Simulation summary

## orthorhombic GaAlTe$_3$ (Cmc2$_1$)
r2SCAN+D3(BJ) results
remark: doubtful
mean electron mass: 0.27 electron masses

## orthorhombic CaGe$_2$O$_5$, substitutional cobalt on the germanium site, Wyck. 4e, frac. coords [0, 0, 0.25]
r2SCAN with HSE06 band edges results
zero phonon line (hole capture at charge -1): 2.44 eV
relaxation energy (hole capture at charge -1): 0.72 eV
mean phonon energy (hole capture at charge -1): 68 meV
lower bound on the Huang Rhys factor (hole capture at charge -1): 10.6
classical barrier to nonradiative capture (hole capture at charge -1): 1.02 eV
emission peak if radiative (hole capture at charge -1): 1.72 eV

## YRh5 (P6/mmm), (10-11) surface, ending in YRh2 over Rh
r2SCAN results
work function: 4.18 eV

## monoclinic Ni$_8$BP$_2$ (C2/m)
r2SCAN results
plasma frequency: 3.86 eV
rms Fermi velocity: 3.68 ×10⁵ m/s
resistivity times mean free path: 13.1 ×10⁻¹⁶ Ω m²
lowest plasma frequency: 3.05 eV
highest plasma frequency: 4.72 eV
resistivity times mean free path along best axis: 9.82 ×10⁻¹⁶ Ω m²

## rhombohedral NaBa$_3$TaO$_6$ (R$\bar{3}$c), substitutional potassium on the barium site
r2SCAN with HSE06 band edges results
zero phonon line (electron capture at charge 0): 3.93 eV
relaxation energy (electron capture at charge 0): 1.22 eV
mean phonon energy (electron capture at charge 0): 47 meV
lower bound on the Huang Rhys factor (electron capture at charge 0): 25.9
classical barrier to nonradiative capture (electron capture at charge 0): 1.50 eV
emission peak if radiative (electron capture at charge 0): 2.71 eV

## monoclinic Ba$_3$Zn$_2$As$_4$ (C2/m)
r2SCAN+rVV10 results
volume: 27.6 Å³ per atom
observed: volume = 28.08 Å³/atom (296 K, diffraction)

## tetragonal Ca$_5$Au$_2$Ga (I4/mcm)
r2SCAN results
mean interband ε2 from 800 to 2500 nm: 35

## orthorhombic AgZr3N (Cmcm)
r2SCAN results
mean Bader basin volume (Zr): 16.4 Å³
mean Bader basin volume (Ag): 26.7 Å³
mean Bader basin volume (N): 12.7 Å³